ordered Ge0.5Si0.5S2 [I-4], v_Ge center by r2SCAN with HSE06 band edges (remark: further charges may be stable) => (2+/0) thermodynamic transition level above the valence band edge 1.03 eV, (2+/0) thermodynamic transition level below the conduction band edge 2.55 eV, (0/2-) thermodynamic transition level above the valence band edge 2.51 eV, (0/2-) thermodynamic transition level below the conduction band edge 1.07 eV
Sc6CN2 [C2/m] by r²SCAN => bulk modulus B 101 GPa
BaPd4Ag8 [I4/mmm] by r²SCAN => number of 5p electrons per barium atom in filled states 6.0, centre of gravity of the occupied Ba 5p states with respect to the Fermi energy -13.60 eV, number of 4d electrons per palladium atom in filled states 9.5, centre of gravity of the occupied Pd 4d states with respect to the Fermi energy -2.33 eV, number of 4d electrons per silver atom in filled states 9.9, centre of gravity of the occupied Ag 4d states with respect to the Fermi energy -4.62 eV
TlCu4Se3 [P4/mmm] by r²SCAN => ΔHf -0.24 eV atom⁻¹
Cd5HgTe6 [P31m] by r2SCAN+D3(BJ)-ATM => me* 0.08 mₑ
CdZn4S3Te2 [R3m] by MACE-MPA-0 (machine-learned potential) => frequency of the lowest Γ-point optical mode (negative values denote imaginary frequencies) 26.42 cm⁻¹
AuZn2Ga8 [C2/m] by r²SCAN => reflectivity (450 nm) 75 %, reflectivity (550 nm) 75 %, reflectivity (633 nm) 75 %, reflectivity (650 nm) 76 %
magnesium titanate [R32], R32 atomic arrangement with 75% mixed pairs by r²SCAN => atomic volume 10.2 Å3/atom; vs expt.: MgTiO3 (R-3): volume 10.25 Å³/atom (diffraction)
BaSr2Pt [Cc] by r²SCAN => elastic constant C44 11.0 GPa, elastic constant C55 10.9 GPa, elastic constant C66 10.2 GPa, elastic constant C15 2.7 GPa, elastic constant C25 -2.8 GPa, elastic constant C35 0.0 GPa
Sr2YCu3O6 [P4/mmm] by r²SCAN => shortest Cu–O bond length 1.80 Å, shortest Y–O bond length 2.39 Å, shortest Sr–O bond length 2.72 Å
BaAlF6 [R-3m] by r²SCAN => D(EF) 0.45 per eV per atom
Sr2InNpO6 [P21/c] by r2SCAN+U => magnitude of ms(Np) with SOC 1.71 μ_B
Pd4CuAgAu2 [P4/mmm] by r²SCAN => Fermi-level DOS projected onto Pd 4d orbitals (per eV per Pd atom) 0.59, Fermi-level DOS projected onto Cu 3d orbitals (per eV per Cu atom) 0.16, Fermi-level DOS projected onto Ag 4d orbitals (per eV per Ag atom) 0.074, Fermi-level DOS projected onto Au 5d orbitals (per eV per Au atom) 0.17
ordered Mg0.4Cd0.2Zn0.4Se [Imm2] by r2SCAN+rVV10 => conduction-band density-of-states effective mass 0.16 mₑ, effective density of states at the conduction band edge at room temperature 1.7e+18 per cm³, energy difference between the first and second conduction bands 1.53 eV, effective mass of a hole (m*h) 0.60 mₑ, effective hole mass for density of states calculations 1.4 mₑ, Nv at room temperature 3.9e+19 per cm³
NiPt3 [P4/mmm] by PBEsol => room-temperature resistivity 7.7 micro-ohm cm
Cu2CdSnSeS3 [Cm], (0 1 0) face, outermost layer half a plane of CuS, subsurface CuS, from the bulk band edges by HSE06 => surface IP 6.09 eV
RbCdRuCl6 [C2] by r2SCAN+rVV10 => number of 4p electrons per rubidium atom in filled states 6.0, barycentre of the filled part of the Rb 4p band referenced to the valence band edge Ev -10.16 eV, number of 4d electrons per cadmium atom in filled states 10, barycentre of the filled part of the Cd 4d band referenced to the valence band edge Ev -7.98 eV, number of 4d electrons per ruthenium atom in filled states 6.5, barycentre of the filled part of the Ru 4d band referenced to the valence band edge Ev -2.32 eV
Pnma calcium titanate (001) grown on Pnnm ruthenium diantimonide (110) by r2SCAN+rVV10 with HSE06 band edges => barrier height for holes going from CaTiO3 to RuSb2 -3.16 eV, barrier height for electrons going from RuSb2 to CaTiO3 0.249 eV
Nb3Fe8Al [R3m] by r²SCAN => average QTAIM atomic volume of Nb 14.8 Å³, average QTAIM atomic volume of Fe 13.1 Å³, average QTAIM atomic volume of Al 10.8 Å³
Ruddlesden-Popper Ba2ZrO4, Sc_Ba center, 1 in every 10 substituted by PBEsol => substitutional energy 1.35 eV
ordered Hf1.5Zr0.5N [C2/m] by r²SCAN => average QTAIM atomic volume of Hf 17.5 Å³, average QTAIM atomic volume of Zr 15.9 Å³, average QTAIM atomic volume of N 12.1 Å³
dicalcium aluminate [Fmmm], Ca_i center, defect formation energy minimized over growth conditions by r2SCAN with HSE06 band edges (remark: further charges may be stable) => formation energy in the +2 charge state with the Fermi level at the valence band maximum -4.37 eV, formation energy in the 0 charge state with the Fermi level at the valence band maximum 4.71 eV
In10Sn4Bi [I4/m] by r²SCAN => a-axis lattice constant 11.00 Å, c lattice constant 7.739 Å, density 6.500 g/cc, nearest-neighbor distance averaged over all atoms 3.116 Å, shortest interatomic distance d_min 3.105 Å
Zn3GaAlSe6 [R3], Mg_Al center, defect formation energy minimized over growth conditions by r2SCAN with HSE06 band edges (remark: further charges may be stable) => formation energy in the +1 charge state with the Fermi level at the valence band maximum 1.71 eV, formation energy in the 0 charge state with the Fermi level at the valence band maximum 0.86 eV, formation energy in the -1 charge state with the Fermi level at the valence band maximum 1.32 eV